compound & space group & system & functional & remark & result & measured \\
\hline
Ba2Pd6BiAs & No. 166 & - & r2SCAN meta-GGA & - & calculated band gap 0.00 eV & - \\
CH4EuNaO7P2 & P21/c & - & r2SCAN+rVV10 & - & volume 10.3 Å³/atom & volume 10.44 Å³/atom (100 K, diffraction) \\
cubic FeSe2 & - & - & r2SCAN with HSE06 band edges & - & p type limit above valence band 0.89 eV; n type limit below conduction band -0.34 eV & - \\
Y2ZnO4 & No. 12 & N atom occupying an O lattice site, site 4i at 0.25 0 0.37 & r2SCAN with HSE06 band edges & - & unpaired electrons (charge +2) 1; unpaired electrons (charge +1) 0.00; unpaired electrons (charge 0) 1; unpaired electrons (charge -1) 0.00 & - \\
Sc3GeN & No. 63 & - & r2SCAN meta-GGA & - & mean interband ε2 from 800 to 2500 nm 14 & - \\
Zn2OCl2 & No. 70 & +1.5% uniaxial strain along [001] & DFT-LDA & - & mean electron mass 0.29 m_e & - \\
Ba2InAsS5 & No. 36 & - & r2SCAN and r2SCAN+rVV10 & has imaginary modes & electronic permittivity 6.60; refractive index 2.57; birefringence 0.431; reflectance below the gap 0.193; electronic polarisability 36.0 Å³ per formula unit; highest polar longitudinal frequency 381 cm-1 & - \\
Ga3AlAs2N2 & No. 35 & - & r2SCAN meta-GGA & - & energy of formation -0.34 eV/atom & - \\